DFT results

At the HSE06 level, Tl2O (dithallium oxide) in R-3m, No. 166 shows a calculated min. direct gap of 1.13 eV.
At the HSE06 level, AuIrS2 in P2/c, No. 13 shows a calculated min. direct gap of 1.28 eV, a bandgap calculated with spin–orbit coupling (SOC) of 1.27 eV and a calculated minimum direct band gap with spin-orbit coupling of 1.27 eV.
According to GW (G₀W₀@r2SCAN), Rh2O3(III)-type diindium trioxide has a calculated min. direct gap of 2.87 eV, a Z factor at the valence band edge of 0.76, a spectral weight of the quasiparticle peak at the CBM of 0.83, a bandgap calculated with spin–orbit coupling (SOC) of 2.87 eV and a calculated minimum direct band gap with spin-orbit coupling of 2.87 eV. In experiments on In2O3 (Ia-3), the band gap is 2.61 eV (indirect). In experiments on In2O3 (bixbyite, Ia-3), the band gap is 2.9 eV.
At the HSE06 level, ordered ZnTe0.8Se0.2 in Imm2, No. 44 shows a calculated min. direct gap of 2.10 eV.
At the HSE06 level, AlVF6 in R-3, No. 148 shows a calculated min. direct gap of 3.79 eV.
At the HSE06 level, PaHI2 in R3m shows a calculated min. direct gap of 0.35 eV.
At the HSE06 level, BaGaO(BO3) in Pccn, No. 56 shows a calculated min. direct gap of 5.77 eV and a bandgap calculated with spin–orbit coupling (SOC) of 5.78 eV.
According to HSE06, CaMg3Si4O12 in C2 has a calculated min. direct gap of 6.74 eV.
At the HSEsol level, sulvanite Cu3NbSe4 in P-43m shows a calculated min. direct gap of 2.77 eV, a bandgap calculated with spin–orbit coupling (SOC) of 2.17 eV, a volumetric mass density of 5.55 g cm⁻³ and an energy relative to competing phases of -103 meV per atom. Experiment gives Cu3NbSe4 (P-43m) a smallest direct gap of 2.45 eV (powder, optical absorption) and a band gap of 2.14 eV (powder, optical absorption).
According to HSE06, CuInUS3 in Cmcm, No. 63 has a calculated min. direct gap of 1.92 eV.
According to HSE06, C3H7MnNO7 in P2_12_12_1, No. 19 has a calculated min. direct gap of 4.93 eV.
According to HSE06, TlMnZrF7 in Cmcm has a calculated min. direct gap of 5.75 eV and a bandgap calculated with spin–orbit coupling (SOC) of 5.45 eV.
At the HSE06 level, Ag2PbNpCl8 in P-1, No. 2 shows a calculated min. direct gap of 2.25 eV.
According to LC-ωPBE, vacancy-ordered double perovskite Rb2TeBr6 in Fm-3m (on the r2SCAN+rVV10 structure) has a calculated min. direct gap of 6.91 eV.
At the HSE06 level, CHKN4O in P21/c shows a calculated min. direct gap of 5.03 eV and a bandgap calculated with spin–orbit coupling (SOC) of 5.03 eV.
At the HSE06 level, NaGdTiO4 in P4/nmm shows a calculated min. direct gap of 4.24 eV.